First-principles data

Calculations on a missing silicon atom in tetragonal Cd3SiO5 [No. 129] (under the most favorable growth conditions for the defect) with r2SCAN with HSE06 band edges (remark: further charges may be stable) yield a formation energy with Fermi level at valence band top (charge -2) of 10.19 eV, a formation energy with Fermi level at valence band top (charge -3) of 12.97 eV and a formation energy with Fermi level at valence band top (charge -4) of 15.62 eV.
Calculations on orthorhombic YSc2PuO8 (yttrium scandium plutonium oxide) [No. 65] with r2SCAN shifted to the HSE06 gap yield a calculated onset above band gap of 0.05 eV, an onset of direct absorption at 10 per μm of 3.00 eV, a direct absorption at 589 nm of 0.00 per μm and an efficiency of an ideal solar cell 0.5 μm thick by direct absorption of 8.1 %.
With r2SCAN+rVV10, we obtain for rhombohedral Li3Ti4Ni4In3Sn [No. 160] a volume of 14.8 Å³ per atom.
Calculations on tetragonal BaAgSbO4 [No. 112] with r²SCAN yield a reflectance at 589 nm of 10.09 %, a refractive index at 589 nm of 1.927, an extinction coefficient at 589 nm of 0.077, a refractive index at 193 nm of 1.859 and an extinction coefficient at 193 nm of 0.438.
Calculations on tetragonal Cs2MnBr4 (cesium manganese bromide) [No. 139] with HISS (remark: not the ground state) yield a lowest optical phonon at the zone centre (negative if imaginary) of 39.80 cm⁻¹.
Calculations on KGaCr2O8 [C2/m] with r²SCAN yield an electrons per atom (filled shells, Cr 3d) of 3.9, a band centre from the valence band top (filled shells, Cr 3d) of -3.65 eV, an electrons per atom (filled shells, O 2p) of 4.7 and a band centre from the valence band top (filled shells, O 2p) of -2.15 eV.
Calculations on trigonal KGeAs [No. 156] with GGA-PBEsol yield a calculated smallest direct gap of 0.403 eV.
Calculations on monoclinic Li4CoPtO6 (lithium cobalt platinum oxide) [No. 5] with r2SCAN+U yield a mean electron effective mass of 1.70 electron masses.
With r2SCAN+rVV10 with HSE06 band edges, we obtain for a HfB12(100) contact on ZnO(10-10) (remark: this method failed a lab check: a barrier's change between two metals on one substrate) an electron barrier of -0.17 eV and a hole barrier of 2.69 eV.
Calculations on CaRhTeO6 [P312] with r²SCAN yield a mean Bader charge (Ca) of 1.68 e, a mean Bader charge (Rh) of 1.66 e, a mean Bader charge (Te) of 3.36 e and a mean Bader charge (O) of -1.12 e.
With HSE, we obtain for C14H15Cl2N3Zn [P-1] a calculated band gap of 1.97 eV.
With GGA-PBEsol, we obtain for hexagonal Sc3Zn4SnSi (scandium zinc tin silicide) [No. 174] a longitudinal speed of sound in a polycrystal of 5.565 km/s, a transverse speed of sound in a polycrystal of 3.313 km/s and an elastic Debye temperature of 422.7 K.
With r²SCAN, we obtain for hexagonal CoNiP [No. 189] a bulk modulus of 237 GPa.
Calculations on cubic intermetallic TaPtAl [No. 216] with HSE12 yield a mean electron effective mass of 0.21 electron masses.
Calculations on rhombohedral Al6Ge5 (aluminum germanide) [No. 167] with r²SCAN yield a volume of 20.1 Å³ per atom.
Calculations on monoclinic C3HClS3 [No. 14] with r2SCAN+rVV10 yield an energy above hull of 301 meV/atom, a cohesive energy of 4.36 eV/atom and a density of 1.99 g/cm³.
With HSE, we obtain for a (111) slab of Fr2PtI6 (francium platinum iodide) (thickness t ≈ 13 Å (ordered-cell indices), Cs substitution at the outermost Fr sites) a calculated smallest direct gap of 1.599 eV.
Calculations on the tantalum self-interstitial in cubic Cu3TaTe4 (copper tantalum telluride) [No. 215] with r2SCAN+rVV10 with HSE06 band edges yield a transition level above valence band (0/-1) of 1.48 eV and a transition level below conduction band (0/-1) of 0.24 eV.
Calculations on orthorhombic VOF3 [No. 19] with r2SCAN+rVV10 yield an energy above hull of 6 meV/atom, a cohesive energy of 4.97 eV/atom and a density of 3.53 g/cm³. When VOF3 (phase not stated) is measured, the density is 2.459 g/cm³ (293 K, pycnometry).
Calculations on orthorhombic Sr3Sn2GeF18 [No. 71] with mBEEF yield a mean electron effective mass of 0.72 electron masses.
With HSE06+D3(BJ), we obtain for rhombohedral Bi2Se2Te [No. 160] a calculated band gap of 0.49 eV. As measured, Bi2Se2Te (alloy, R-3m) has a band gap of 0.25 eV (ARPES at 10-80 K).
With r2SCAN+rVV10, we obtain for monoclinic CsBiCuBr5 (cesium bismuth copper bromide) [No. 15] a quadrupole coupling size (Bi) of 164 MHz, a highest NQR line (Bi) of 27.1 MHz, a field gradient Vzz (Cu) of -0.37 ×10²¹ V/m², a field gradient's asymmetry (Cu) of 0.57, a quadrupole coupling size (Cu) of 1.98 MHz and a highest NQR line (Cu) of 1.04 MHz.
Calculations on monoclinic RaCaGdBiO6 [No. 15] with r²SCAN yield a formation energy of -2.54 eV per atom.
With r2SCAN with HSE06 band edges, we obtain for N on O's site in TiGeO4 [P21/c] (site 4e at 0.35 0.7 0.66, in the growth that favours it most) a formation energy with Fermi level in mid gap of 2.73 eV.
Calculations on hexagonal La3NiAlS7 (lanthanum nickel aluminum sulfide) [No. 173] with r²SCAN yield a largest spin moment within a sphere of 1.39 μB, a mean spin splitting in the top 1 eV of filled states of 0.015 eV, a mean spin splitting in the bottom 1 eV of empty states of 0.007 eV and a best other order less best altermagnet of 0.2 meV per magnetic atom.
Calculations on spinel HgCr2S4 with PBE0 yield a formation energy of -0.87 eV per atom.
Calculations on trigonal intermetallic Pd2In3 [No. 164] with HSE yield a volume of 20.1 Å³ per atom.
With r²SCAN, we obtain for HfZr5Zn4 [P4/mmm] a mean Bader charge (Hf) of 0.02 e, a mean Bader charge (Zr) of 0.88 e and a mean Bader charge (Zn) of -1.11 e.
With PET-MAD-S 1.6+D3(BJ) (machine-learned potential), we obtain for KMg4As3 [P4/mmm] an elastic constant C44 of 5.10 GPa and a Poisson's ratio (Hill average) of 0.268.
With r2SCAN+rVV10, we obtain for orthorhombic Cs2Pt3NpS6 (cesium platinum neptunium sulfide) [No. 69] (remark: has imaginary modes) a most imaginary phonon frequency of -51 cm-1 and a highest phonon frequency of 377 cm-1.
With r²SCAN, we obtain for KPaO2Se [P4mm] a mean Bader charge (K) of 0.80 e, a mean Bader charge (Pa) of 2.79 e, a mean Bader charge (O) of -1.21 e and a mean Bader charge (Se) of -1.16 e.
Calculations on orthorhombic Hf3AuN (hafnium gold nitride) [No. 63] with r²SCAN yield a volume of 16.8 Å³ per atom.